First-principles data

compound  space group  system  method  average volume per atom [Å³ per atom]  expt.
La$_{14}$Ti$_{12}$O$_{45}$ (lanthanum titanium oxide)  P1, no. 1  -  r²SCANh  12  -
LiBiSi2O6  R3  -  Hartree-Fock  9  -
B4N3P  Amm2  -  r2SCAN meta-GGA  7  -
As15 At1 Cu1 Ga15  Cm, no. 8  -  r²SCANh  23  -
Ca3Cr2Si3O12  Ia-3d  -  r²SCAN+U  11  volume 10.79 Å³/atom (diffraction)
CdSnSbP  Cc  -  HSE06+D3  28  -
Na2CuP2O7  P21/c  -  r²SCAN+U  13  volume 12.65 Å³/atom (diffraction)
ordered In$_{0.25}$Ga$_{0.75}$Sb  C2, no. 5  -  r²SCAN+rVV10  30  -
Zn$_5$Sn$_3$VN$_9$ (zinc tin vanadium nitride)  P2$_1$, no. 4  -  r2SCAN meta-GGA  13  -
RbYIn$_2$F$_6$ (rubidium yttrium indium fluoride)  R3, no. 146  at 6 GPa  DFT (PBEsol)  17  -
Ni$_2$CoS$_4$ (nickel cobalt sulfide)  Imma, no. 74  -  r2SCAN meta-GGA  15  -
Ce$_3$GaBr$_3$ (cerium gallium bromide)  Pm-3m, no. 221  -  r²SCAN+rVV10  32  volume 30.92 Å³/atom (293 K, diffraction)
CsAgAmTe$_3$ (cesium silver americium telluride)  Cmcm, no. 63  -  r²SCAN+rVV10  36  -
Ga8 Nb7 O32 P1  Cm, no. 8  -  r²SCANh  12  -
C$_3$H$_9$ClPb  P2$_1$/m, no. 11  at 4 GPa  HSE06+D3  9  -
KScO$_2$ (potassium scandium oxide)  R-3m, no. 166  -  HSE06 hybrid DFT  14  -
Mn6N  P-31m  +1.6% biaxial strain in the (0001) plane  SevenNet-l3i5 (machine-learned potential)  11  -
intermetallic Nb$_2$MoRu  P4/mmm, no. 123  -  OFR2  16  -
MgZr2Rh2  Immm  -  r2SCAN meta-GGA  18  -
intermetallic Ti$_4$Ir$_2$Cu$_3$  P-3m1, no. 164  -  r2SCAN meta-GGA  14  -
intermetallic MgNi$_6$In$_6$  Immm, no. 71  -  r2SCAN meta-GGA  16  -
Ag1 Cu2 O12 Sr2 V3  I4$_1$/a, no. 88  -  r2SCAN meta-GGA  13  -
Cd1 O6 Sb2  P-31m, no. 162  -  r2SCAN meta-GGA  13  -
intermetallic Zr$_2$Pd$_4$ZnAl  P-3m1, no. 164  -  r2SCAN meta-GGA  17  -